CdSnO3 (R-3c) | PBEsol | V/N 12.3 Å³/atom
NbSnTi$_2$ (Fm-3m) | PBEsol | V/N 17.3 Å³/atom
AsB$_2$Ga$_2$N$_2$Sb (Cm) | HISS | V/N 13.5 Å³/atom
GaVO2 (R-3m) | r2SCAN | V/N 11.2 Å³/atom
LiNbO$_6$W (P-42$_1$m) | PBEsol | V/N 11.3 Å³/atom; vs lab value: volume 11.29 Å³/atom (diffraction)
Co3Mn4O14 (Cc) | r2SCAN+U+rVV10 | V/N 10.6 Å³/atom
AlNPr$_3$ (Pm-3m) | r2SCAN+rVV10 | V/N 25.4 Å³/atom
barium orthothiophosphate (R-3m) | r2SCAN | V/N 25.6 Å³/atom
Cu$_4$GeSiTe$_6$ (Cm), (100) in-plane biaxial strain of -1.6% | MACE-MPA-0 (machine-learned potential) | V/N 26.8 Å³/atom
ZrTeSeS (P21/m) | r2SCAN+rVV10 | V/N 24.5 Å³/atom
AsTeY (Pnma) | r2SCAN+rVV10 | V/N 25.2 Å³/atom
iridium diselenide (Pnma) | HSE06 | V/N 19.4 Å³/atom; vs lab value: volume 19.35 Å³/atom (diffraction)
MnNb$_2$S$_6$Ta (P6$_3$/mcm) | r2SCAN+rVV10 | V/N 18.1 Å³/atom
strontium aluminum niobate (I4/m), +1.2% uniaxial deformation along [110] | r2SCAN (remark: doubtful) | V/N 11.9 Å³/atom
Sc8Si7O24(AsO4) (Cm) | r2SCAN0 | V/N 11.5 Å³/atom
vanadium tetraphosphide (C2/c), (100) in-plane biaxial strain of +0.5% | PET-MAD-S 1.6 (machine-learned potential) | V/N 15.8 Å³/atom
Mo$_2$NiRh (Pmmn) | PBEsol | V/N 13.5 Å³/atom
CuS$_2$Y (P-4m2) | PET-OMat-S (machine-learned potential) | V/N 23.3 Å³/atom; vs lab value: CuS2Y (Pnma): volume 21.06 Å³/atom (diffraction)
D022 titanium trialuminide | LAK | V/N 15.8 Å³/atom
Ti6AlGa2N3 (C2/m) | r2SCAN | V/N 13.0 Å³/atom
Hf$_4$SSeZr$_2$ (Amm2) | HSE12 | V/N 19.6 Å³/atom
O$_{28}$S$_8$Sr$_2$Ti (P2$_1$/c) | r2SCAN | V/N 14.6 Å³/atom
Pd$_3$ScZn$_2$ (P4/mmm) | r2SCAN | V/N 15.3 Å³/atom
GaNiY (P-62m) | r2SCAN | V/N 17.7 Å³/atom